Computed values

## ZrTaW2Si8 [No. 21]
PET-MAD-S 1.6 (machine-learned potential) results
bulk elastic modulus: 167 GPa

## SrCaS2 [No. 123]
DFT (PBEsol) results
mean atomic volume: 24.6 Å³ per atom

## rhombohedral potassium niobate
r2SCANh results
theoretical bandgap: 3.57 eV

## cubic tungsten trioxide, uniaxially strained by -1.5% along [001]
DFT (PBE) results
remark: doubtful
hole conductivity effective mass (directional harmonic mean): 1.735 m_0

## CaCuO2 [P4/mmm], at 20 GPa
DFT (PBEsol) results
a: 3.718 angstrom
lattice constant c: 2.930 angstrom
mass density: 5.560 g/cc
⟨dNN⟩: 1.986 angstrom
d_min(Ca–first shell): 2.367 angstrom
largest Ca–ligand distance in the first coordination shell: 2.367 angstrom
experiment: CaCuO2 (tetragonal, P4/mmm) at ambient pressure: a = 3.85, c = 3.16 Å

## half-Heusler TiNiSb
DFT (PBEsol) results
ΔHf: -0.54 eV/atom

## Sc5Al2N7 [R-3m]
DFT (PBE) results
mean atomic volume: 10.7 Å³ per atom

## Zr5RhSb3 [No. 193]
DFT (PBE) results
net magnetic moment μ: 0.00 μB/atom

## Sr4SO3 [No. 221]
DFT-LDA results
theoretical bandgap: 2.47 eV

## CaGaSiH [No. 156]
DFT (PBEsol) results
G_VRH: 45.25 GPa
Hill Young's modulus EH: 108.2 GPa
C11: 163.9 GPa
C12: 46.18 GPa
C13: 24.34 GPa
C33: 69.56 GPa

## KZnSb [No. 187], ε_biax = +1.5% in the (0001) plane
DFT (PBEsol) results
mean atomic volume: 31.6 Å³ per atom
experiment: unstrained KZnSb (P63/mmc): volume 31.24 Å³/atom (diffraction)

## SrLaTiMoO6 [No. 82]
r2SCAN meta-GGA results
mass density: 6.20 g/cc
E_coh per atom: 6.44 eV/atom